Q: What does PBEsol+DMFT give for RuCoNi2Si8 (R-3m) (under an applied pressure of 6 GPa)?
A: The electronic heat capacity coefficient is 6.92 mJ/(mol K²).

Q: What does PBEsol+DMFT give for Pb2RuTaO6 (P4/mmm)?
A: The electronic heat capacity coefficient is 25.87 mJ/(mol K²).

Q: What does PBEsol+DMFT give for RuCo4Ni3 (Pmmm)?
A: The electronic heat capacity coefficient is 94.16 mJ/(mol K²).

Task: estimate the PBEsol+DMFT result for a (0001)-oriented slab of VCo3 (around 14 Å in thickness).
Answer: electronic heat capacity coefficient 21.808 mJ/(mol K²)

Q: What does PBEsol+DMFT give for RuFeP2 (P21/m)?
A: The electronic heat capacity coefficient is 8.448 mJ/(mol K²).

Task: estimate the PBEsol+DMFT result for TiIr4Pt (F-43m).
Answer: electronic heat capacity coefficient 16.794 mJ/(mol K²)

Q: What does PBEsol+DMFT give for Ni9GeSb2 (P4/mmm) (-3% strain applied along the [001] axis)?
A: The electronic heat capacity coefficient is 24.64 mJ/(mol K²).

Q: What does PBEsol+DMFT give for Hf3V2C3N2 (I4/mmm) (using the Hf3Nb2C3N2 cell parameters)?
A: The electronic heat capacity coefficient is 17.26 mJ/(mol K²).

Task: estimate the PBEsol+DMFT result for TiRhAl2 (P4mm).
Answer: electronic heat capacity coefficient 9.540 mJ/(mol K²)

Q: What does PBEsol+DMFT give for Fe2CoNiB4 (Amm2)?
A: The electronic heat capacity coefficient is 31.416 mJ/(mol K²).

Task: estimate the PBEsol+DMFT result for BaRh2GeAs (I4mm) (+3% biaxial strain in the (001) plane).
Answer: electronic heat capacity coefficient 8.460 mJ/(mol K²)

Task: estimate the PBEsol+DMFT result for Y3NiTe (P21/m).
Answer: electronic heat capacity coefficient 13.020 mJ/(mol K²)

Q: What does PBEsol+DMFT give for Hf6RuTeSe (P-6)?
A: The electronic heat capacity coefficient is 12.204 mJ/(mol K²).

Q: What does PBEsol+DMFT give for CoTe5 (P2/m)?
A: The electronic heat capacity coefficient is 10.386 mJ/(mol K²).

Q: What does PBEsol+DMFT give for Ta2CoAl3 (R-3m) (-0.5% uniaxial strain along [11-20])?
A: The electronic heat capacity coefficient is 13.944 mJ/(mol K²).

Q: What does PBEsol+DMFT give for LaCo (P63/mmc) ((0001) biaxial strain, ε = +1%)?
A: The electronic heat capacity coefficient is 16.804 mJ/(mol K²).

Q: What does PBEsol+DMFT give for Ru3Al2B2 (Cmmm)?
A: The electronic heat capacity coefficient is 8.554 mJ/(mol K²).

Q: What does PBEsol+DMFT give for Hf3MoC3N (Amm2)?
A: The electronic heat capacity coefficient is 8.272 mJ/(mol K²).

Q: What does PBEsol+DMFT give for Ti2CrRh (P4/mmm)?
A: The electronic heat capacity coefficient is 8.784 mJ/(mol K²).

Task: estimate the PBEsol+DMFT result for NbCoGa2 (P4/mmm).
Answer: electronic heat capacity coefficient 9.820 mJ/(mol K²)

Task: estimate the PBEsol+DMFT result for CoRuNiAl (P4/mmm) (superlattice with a 2 + 2 repeat).
Answer: electronic heat capacity coefficient 28.388 mJ/(mol K²)

Task: estimate the PBEsol+DMFT result for NbS2 (C2/m).
Answer: electronic heat capacity coefficient 5.346 mJ/(mol K²)
When NbS2 (P63/mmc) is measured, the Sommerfeld coefficient is 18.39 mJ/(mol K²) (below 10 K, from the heat capacity, on a polycrystal).

Q: What does PBEsol+DMFT give for a (110) slab of Co2AgAl3 (P4/mmm) (d_slab = 4.0 Å)?
A: The electronic heat capacity coefficient is 12.702 mJ/(mol K²).

Task: estimate the PBEsol+DMFT result for Ba2TiNbO6 (Fm-3m) (under an applied pressure of 2 GPa).
Answer: electronic heat capacity coefficient 8.68 mJ/(mol K²)